First-principles data

La2NiSi in No. 160, fixed La2NiGa cell by r2SCAN -> resistivity from phonons at 300 K (in the basal plane) 98.62 μΩ cm, resistivity from phonons at 300 K (along c) 91.60 μΩ cm, electron-phonon coupling constant λ 0.405, electrons' mean free path at 300 K 3.743 nm
V2CGe MAX phase by PBEsol -> resistivity from phonons at 300 K (in the basal plane) 20.45 μΩ cm, resistivity from phonons at 300 K (along c) 29.11 μΩ cm, electron-phonon coupling constant λ 0.443, electrons' mean free path at 300 K 4.914 nm; vs observed: resistivity 21 μΩ cm (295 K), resistivity 36 μΩ cm (300 K)
LaSi2 in No. 186 by PBEsol -> resistivity from phonons at 300 K (in the basal plane) 24.17 μΩ cm, resistivity from phonons at 300 K (along c) 44.05 μΩ cm, electron-phonon coupling constant λ 0.462, electrons' mean free path at 300 K 5.312 nm; vs observed: LaSi2 (I41/amd): resistivity 236 μΩ cm (293 K); LaSi2 (tetragonal, I41/amd): resistivity 236 μΩ cm
RuPt2Zn in No. 119 by r2SCAN -> resistivity from phonons at 300 K (in the basal plane) 45.02 μΩ cm, resistivity from phonons at 300 K (along c) 68.09 μΩ cm, electron-phonon coupling constant λ 0.403, electrons' mean free path at 300 K 4.415 nm
Ti2IrNiCu2Al2 in No. 115 by r2SCAN -> resistivity from phonons at 300 K (in the basal plane) 63.30 μΩ cm, resistivity from phonons at 300 K (along c) 51.40 μΩ cm, electron-phonon coupling constant λ 0.536, electrons' mean free path at 300 K 2.662 nm
YIn3 in No. 194 by r2SCAN -> resistivity from phonons at 300 K (in the basal plane) 39.43 μΩ cm, resistivity from phonons at 300 K (along c) 34.50 μΩ cm, electron-phonon coupling constant λ 0.641, electrons' mean free path at 300 K 5.267 nm; vs observed: YIn3 (Pm-3m): resistivity 8 μΩ cm (single crystal, 295 K, four-wire resistance)
LaAuIn5 in P4/mmm by r2SCAN -> resistivity from phonons at 300 K (in the basal plane) 19.40 μΩ cm, resistivity from phonons at 300 K (along c) 31.46 μΩ cm, electron-phonon coupling constant λ 0.503, electrons' mean free path at 300 K 7.642 nm
VIr3 in No. 194 by PBEsol -> resistivity from phonons at 300 K (in the basal plane) 13.44 μΩ cm, resistivity from phonons at 300 K (along c) 8.983 μΩ cm, electron-phonon coupling constant λ 0.238, electrons' mean free path at 300 K 13.17 nm
CoNi4Al5 in No. 123 by r2SCAN -> resistivity from phonons at 300 K (in the basal plane) 7.491 μΩ cm, resistivity from phonons at 300 K (along c) 8.146 μΩ cm, electron-phonon coupling constant λ 0.244, electrons' mean free path at 300 K 17.93 nm
TiWRu4Al2 in No. 123 by r2SCAN (remark: doubtful) -> resistivity from phonons at 300 K (in the basal plane) 32.03 μΩ cm, resistivity from phonons at 300 K (along c) 27.27 μΩ cm, electron-phonon coupling constant λ 0.073, electrons' mean free path at 300 K 30.52 nm